DFT results

Cu4 In1 Ti3 in P4/mmm was studied in DFT-r2SCAN, where its plasma frequency ω$_{p}$ equals 3.49 eV, its Fermi velocity v$_{F}$ (rms) equals 3.51 ×10⁵ m/s, its ρ$_{0λ}$ product equals 15.2 ×10⁻¹⁶ Ω m², its smallest principal plasma frequency equals 2.84 eV, its largest principal plasma frequency equals 3.78 eV and its resistivity–mean free path product along the best axis equals 13.2 ×10⁻¹⁶ Ω m².

Mo3 Nb4 Ta1 in P4/mmm was studied in DFT-r2SCAN, where its compression modulus equals 213 GPa.

Within DFT (LDA), the (100) surface of Pd8SbP2 in C2/m (7.1 Å film) is found to have a workfunction of 4.86 eV.

Within DFT-PBEsol, NbN (niobium mononitride) in I4$_{1}$md (+2.4% biaxial strain in the (001) plane) (remark: doubtful) is found to have a static dielectric constant ε$_{0}$ of 33.0.

Au4 Ca2 In3 in Cmce was studied in DFT-r2SCAN, where its mean atoms-in-molecules (AIM) charge on Ca equals 1.44 e, its mean atoms-in-molecules (AIM) charge on Au equals -1.04 e and its mean atoms-in-molecules (AIM) charge on In equals 0.42 e.

gamma-magnesium orthogermanate was studied in DFT-r2SCAN, where its κ$_{L}$ along a at 300 K (BTE, r2SCAN) equals 34.27 W/m·K, its κ$_{lat}$,b (300 K, BTE, r2SCAN) equals 34.27 W/m·K, its c-axis lattice thermal conductivity at 300 K from the Boltzmann transport equation with r2SCAN equals 34.27 W/m·K, its Λ$_{50}$ at 300 K (phonon BTE, r2SCAN) equals 116.5 nm, its isotropic average of the lattice thermal conductivity tensor at 300 K without isotopic disorder (phonon Boltzmann equation, r2SCAN meta-GGA) equals 35.79 W/m·K and its Γ$_{4ph}$/Γ$_{total}$ of heat-carrying phonons at 300 K (r2SCAN, BTE) equals 2.4 %.

Experimentally, C (Fd-3m) has a volume of 5.67 Å³/atom (303 K, diffraction). cubic diamond (carbon) was studied in SCC-DFTB (tight binding), where its cell volume per atom equals 5.6 Å³ per atom.

Fe4 Pt1 Ta1 in F$\bar{4}$3m was studied in DFT-r2SCAN, where its magnitude of the spin contribution to the tantalum magnetic moment in the presence of SOC equals 0.63 Bohr magnetons, its magnitude of the spin contribution to the iron magnetic moment in the presence of SOC equals 2.57 Bohr magnetons, its magnitude of the spin contribution to the platinum magnetic moment in the presence of SOC equals 0.26 Bohr magnetons and its net spin moment μ$_{S}$ from a spin-orbit calculation equals 9.26 μB per formula unit.

Ni5 Pt7 in C2 was studied in DFT-r2SCAN, where its mean atoms-in-molecules (AIM) charge on Ni equals 0.42 e and its mean atoms-in-molecules (AIM) charge on Pt equals -0.30 e.

SrTa2Nb2O6 in P4/mmm was studied in DFT-r2SCAN, where its L* (CIELAB colour) equals 70, its a* value equals -10, its b* equals 4 and its C* (CIELAB color) equals 10.

Within r2SCAN+U, Ca1 Mn4 O6 in P2$_{1}$ is found to have a mean atoms-in-molecules (AIM) charge on Ca of 1.58 e, a mean atoms-in-molecules (AIM) charge on Mn of 1.64 e and a mean atoms-in-molecules (AIM) charge on O of -1.35 e.

Ca1 Mg2 Pd1 in Cmcm was studied in DFT-r2SCAN, where its C44 equals 20.9 GPa, its C55 equals 29.6 GPa and its C66 equals 27.0 GPa.